DFT results

[PBEsol] B1 YAs: average volume per atom = 23.7 A^3/atom; vs observed: volume = 24.21 Å³/atom (diffraction)
[PBEsol+DMFT at 600 K with a fixed double counting, paramagnetic] Mn2O3 (space group R-3), double counting: fixed, kelvin: 600: charge gap of the paramagnetic DMFT solution = 0.0 eV, largest PM-state long-lived site magnetic moment along one axis calculated with DMFT = 3.9 Bohr magnetons, largest unscreened (instantaneous) local moment along one axis within DMFT = 4.05 Bohr magnetons; vs observed: Mn2O3 (ζ, perovskite, P-1): band gap = 0.45 eV (direct)
[r²SCAN+rVV10] monoclinic Ag2SeI6 (space group C2/m, no. 12): formation enthalpy = -0.05 eV per atom
[r²SCAN] trigonal intermetallic Nb2Mo (space group P-3m1, no. 164): average volume per atom = 17.1 A^3/atom
[r²SCAN] TiTaRuAl (space group P4mm): min. optical phonon freq. at Γ (imag. as negative) = 125.5 cm^-1
[HSE06] orthorhombic BiB3O6 (space group Pca21, no. 29): static ε_r = 19.9; vs observed: BiB3O6 (α, C2): static permittivity = 13.8 (single crystal, 298 K, component eps33, constant stress)
[r²SCAN] Na2CoNH2 (space group Immm): net magnetic moment μ = 0.00 Bohr magnetons per atom
[r²SCAN] trigonal palladium hydride (Pd3H2) (space group P-3m1, no. 164), face: (0 0 1): average surface energy of the equilibrium crystal shape = 0.89 J/m², proportion of the equilibrium particle surface occupied by the dominant facet type = 51 %, flatness of the crystal's equilibrium form = 1.56, degree of elongation of the equilibrium particle shape = 1, Wulff crystal sphericity = 0.87, formation energy of a 5-nanometer particle = 0.033 eV per atom
[r²SCAN] TiO2 (space group Pnnm): net magnetic moment μ = 0.00 Bohr magnetons per atom
[r²SCAN+rVV10] hexagonal yttrium scandium selenide (YScSe3) (space group P63/mmc, no. 194): formation enthalpy = -1.93 eV per atom
[r²SCAN+rVV10] cubic potassium lithium scandium hydride (K2LiScH6) (space group Fm-3m, no. 225): formation enthalpy = -0.41 eV per atom
[PBE0] orthorhombic rubidium platinum arsenide (Rb2PtAs2) (space group Cmcm, no. 63): PBE0 band gap = 1.93 eV
[r²SCAN+U] trigonal cobalt fluoride (CoF2) (space group P3221, no. 154): density = 3.97 g/cm³, energy above the lowest-energy combination of other phases = 215 meV atom⁻¹; vs observed: CoF2 (P42/mnm): density = 4.46 g/cm³ (298 K)
[r²SCAN+rVV10] Rb2AgAuBr6 (space group C2/m): average volume per atom = 30.5 A^3/atom
[r²SCAN] LaAu2Ga2 (space group P4/nmm), no spin: G-modulus = 35 GPa, Young's modulus E = 93 GPa
[r²SCAN with the coupling to phonons] cubic intermetallic Cu2In (space group Fd-3m, no. 227): electronic specific heat coefficient γ calculated with r2SCAN = 2.12 mJ/(mol K²)
[PBEsol+D3] rocksalt CaS (space group Fm-3m, no. 225), -2% strain applied along the [001] axis (remark: doubtful): conduction-band effective mass = 0.37 m0
[r²SCAN] tetragonal titanium nickel aluminum silicide (Ti2NiAl5Si2) (space group I4/mmm, no. 139), spin polarisation off: bulk modulus K = 129 GPa
[PBE] YCr3B4S12 (space group R32): density = 3.04 g/cm³, energy above the lowest-energy combination of other phases = 168 meV atom⁻¹, crystal binding energy relative to isolated atoms = 4.50 eV per atom
[r²SCAN] tetragonal calcium beryllium germanide (CaBeGe) (space group P4/nmm, no. 129): net magnetic moment μ = 0.00 Bohr magnetons per atom
[RPBE] tetragonal intermetallic Zr3Ga2 (space group P4/mbm, no. 127), (100) facet, film thickness 10.9 Å (remark: doubtful: it includes the strain energy of another functional's geometry): specific surface energy = 1.82 J/m²
[PBEsol] Heusler HfNi2Ga: bulk modulus K = 179 GPa
[r²SCAN] hexagonal intermetallic LuBeSn (space group P63/mmc, no. 194): formation enthalpy = -0.41 eV per atom
[HSE06@PBE] monoclinic ordered In0.375Ga0.375Al0.25As (space group Pm, no. 6): theoretical band gap = 1.01 eV
[LDA] trigonal BeZnSeTe (space group P3m1, no. 156), under biaxial strain of -0.75% in the (0001) plane: average volume per atom = 21.1 A^3/atom
[an optimally tuned hybrid (PBE-based)] β-Li3VO4: theoretical energy difference ΔE_g between the smallest direct and fundamental band gaps using the optimally tuned (OT) hybrid = 0.07 eV, tuned short-range Hartree–Fock exchange fraction = 25.9 %, position variance ⟨r²⟩ − ⟨r⟩² of the tuning Wannier function = 0.99 Å²
[PET-OMAD-S (machine-learned potential)] CsCl-type RuSi (space group Pm-3m), +1.5% uniaxial strain along [110], other dimensions held: min. optical phonon freq. at Γ (imag. as negative) = 210.1 cm^-1
[PBE0] rhombohedral ordered Sc0.625Al0.375N (space group R-3m, no. 166), pressure: 8 GPa: theoretical E_g (direct) = 3.382 eV
[PET-OMAD-S (machine-learned potential)] cubic Ca4SeO3 (space group Pm-3m, no. 221): Debye temperature derived from elastic moduli = 521.0 K
[r²SCAN] triclinic K2H2TeO5 (space group P-1, no. 2): net magnetic moment μ = 0.00 Bohr magnetons per atom
[r²SCAN] cubic intermetallic CePt3 (space group Pm-3m, no. 221): formation enthalpy = -1.01 eV per atom
[PET-OMAD-S (machine-learned potential)] Pd (space group Fm-3m), +2.25% shear strain between [110] and [001]: energy relative to the unstrained structure = 1.499 meV atom⁻¹, τ = 1.464 GPa